First-principles data

| Compound | Symmetry | System | Functional | Remark | Result | measured |
|---|---|---|---|---|---|---|
| Y3ScMg6 | P21/m | - | r2SCAN | - | electrons per atom (filled shells, Y 4d) 2.6; band centre from the Fermi level (filled shells, Y 4d) -1.13 eV; electrons per atom (filled shells, Sc 3d) 2.1; band centre from the Fermi level (filled shells, Sc 3d) -0.91 eV | - |
| BaGa2H2 | P-3m1 | - | r2SCAN | - | mean Bader basin volume (Ba) 25.7 Å³; mean Bader basin volume (Ga) 22.4 Å³; mean Bader basin volume (H) 8.6 Å³ | - |
| AgBiS2 | Fd-3m | - | r2SCAN+rVV10 | - | bulk modulus 72 GPa | - |
| triclinic C₅H₅N₂NaO₄ | P1̄ | - | r2SCAN and r2SCAN+rVV10 | - | highest polar longitudinal frequency 3640 cm-1 | - |
| tetragonal Y₃ZrIr₂Rh₂ | P4mm | - | optPBE-vdW | doubtful: it includes the strain energy of another functional's geometry | formation energy -0.90 eV/atom | - |
| SbP3 | R3m | - | rev-vdW-DF2 | - | lattice constant a 3.630 Å; lattice constant c 23.04 Å; density 4.069 g/cm³; mean distance to the nearest neighbour 2.465 Å; mean distance from Sb to its 3 nearest neighbours 2.556 Å | - |
| half-Heusler HfRhSb | F-43m | - | r2SCAN | signs depend on the cell's orientation | ions' part of the Pockels coefficient (r41) -1.25 pm/V | - |
| K4GeSe4 | P-43n | Se on Ge's site, site 2a at 0 0 0 | r2SCAN+rVV10 with HSE06 band edges | further charges may be stable | unpaired electrons (charge +1) 1; unpaired electrons (charge 0) 0.00; unpaired electrons (charge -1) 1; unpaired electrons (charge -2) 0.00 | - |
| orthorhombic CaAl₄S₇ | Pmn2₁ | Mg_Al defect, site 4b at 0.25 0.84 0.73 | r2SCAN with HSE06 band edges | - | emission width at 300 K (electron capture at charge 0) 0.54 eV | - |
| La5Sn11 | Immm | 119Sn Mössbauer spectrum | r2SCAN | - | mean isomer shift against CaSnO3 or SnO2 2.27 mm/s | - |
| SrB6 | Pm-3m | - | HSEsol | - | calculated least direct gap 0.33 eV | band gap = 1.15 eV (cubic hexaboride, single crystal, ARPES) |
| C15 LaPt₂ | Fd3̄m | - | vdW-DF3-opt2 | - | formation energy -1.10 eV/atom | - |
| a-Sc₀.₇Al₀.₃O₀.₉₁N₀.₃₉ in contact with GaN | - | - | dielectric-dependent PBE0 | a learned potential made the glass | calculated insulator gap 4.372 eV | - |
| 1T-HfS₂ | - | - | optB88-vdW | - | shear modulus (Hill average) 27.25 GPa; Young's modulus (Hill average) 66.91 GPa; elastic constant C11 147.7 GPa; elastic constant C12 28.46 GPa; elastic constant C13 10.75 GPa | - |
| cubic MnCo₃N | Pm3̄m | - | r2SCAN | - | interband ε2 (3 eV) 20; interband ε2 (5 eV) 8.4 | - |
| monoclinic Ti₄CoNiAl₅ | Pm | -2% biaxial strain in the (010) plane | EAM (force field) | doubtful: it relaxed to a cell whose proportions differ from the given one's by over 8% | energy relative to the unstrained cell 5.071 meV/atom; mean in-plane stress, positive in tension -2.539 GPa | - |
| monoclinic RhGeS₃ | C2/m | - | r2SCAN+rVV10 | - | energy above hull 100 meV/atom; cohesive energy 4.26 eV/atom; density 4.51 g/cm³ | - |
| K2PbUTe4 | P2/m | - | r2SCAN+rVV10 | - | distance to the next valence band of its spin 0.27 eV | - |
| kyawthuite (BiSbO₄) | C2/c | at 600 K | r2SCAN | - | lattice thermal conductivity (a) 4.0 W/(m K); lattice thermal conductivity (b) 3.3 W/(m K); lattice thermal conductivity (c) 4.5 W/(m K) | - |
| tetragonal Sc₂TiGa | P4/mmm | - | PBEsol+DMFT | - | calculated band gap 0.00 eV | - |
| YTiC | P4/nmm | - | PBEsol+DMFT | - | largest lasting moment of a d shell in the paramagnet 0.208 μB; largest instantaneous moment of a d shell 1.562 μB; mass enhancement of the quasiparticles 1.204 | - |
| Mn3Al9Ge | P63/mmc | - | r2SCAN | - | resistivity times mean free path along worst axis 26.0 ×10⁻¹⁶ Ω m² | - |
| BeP | C2/m | - | r2SCAN | - | electrons per atom (filled shells, P 3p) 3.5; band centre from the valence band top (filled shells, P 3p) -4.07 eV | - |
| monoclinic ZrTi₂N₃ | C2/m | - | r2SCAN | - | formation energy -1.89 eV/atom | - |
| AuInPd | F-43m | - | HSE12 | - | calculated band gap 0.00 eV | - |
| monoclinic Ag₂Al₂TeSe₃ | C2 | at 300 K | r2SCAN+rVV10 | - | lattice thermal conductivity within one 100 nm grain (a) 0.57 W/(m K); lattice thermal conductivity within one 100 nm grain (b) 0.60 W/(m K); lattice thermal conductivity within one 100 nm grain (c) 0.64 W/(m K) | - |
| orthorhombic AgCuS | Cmcm | - | r2SCAN+SOC | The undoped crystal's own electrons and holes change the coefficient by 10 μV/K or more up to 10¹⁹ per cm³ at 600 K and up to 10²⁰ at 900 K, and the second set's often at heavier doping and lower temperature too. Those values, of which some even have their sign reversed, hang on the gap, and on giving electrons and holes the same relaxation time. r2SCAN usually makes a gap too narrow. HSE06 gives these bands a gap of 1.04 eV | undoped Seebeck coefficient (c, 300 K) -636 μV/K; undoped Seebeck coefficient (c, 600 K) -447 μV/K; undoped Seebeck coefficient (c, 900 K) -380 μV/K | - |
| trigonal LiZrSe₂ | P3̄m1 | -1.5% uniaxial strain along [0001] | HSE06 | without LO-TO splitting | highest zone-center phonon 341 cm-1 | - |
| tetragonal WOCl₄ | I4 | at 300 K | r2SCAN+rVV10 | - | lattice thermal conductivity within one 100 nm grain (a) 0.64 W/(m K); lattice thermal conductivity within one 100 nm grain (b) 0.64 W/(m K); lattice thermal conductivity within one 100 nm grain (c) 3.8 W/(m K) | - |
| tetragonal Cu₉Zn₂Ge | P4/mmm | - | r2SCAN+SOC | - | density of states within about 0.4 eV of the Fermi level 0.278 states/eV per atom | - |
| monoclinic La₆PSe₅ | C2/m | - | r2SCAN+rVV10 | - | field gradient Vzz (P) 0.10 ×10²¹ V/m²; field gradient's asymmetry (P) 0.04 | - |
| hexagonal La₈CoGa₃ | P6₃mc | - | r2SCAN | - | formation energy -0.39 eV/atom | - |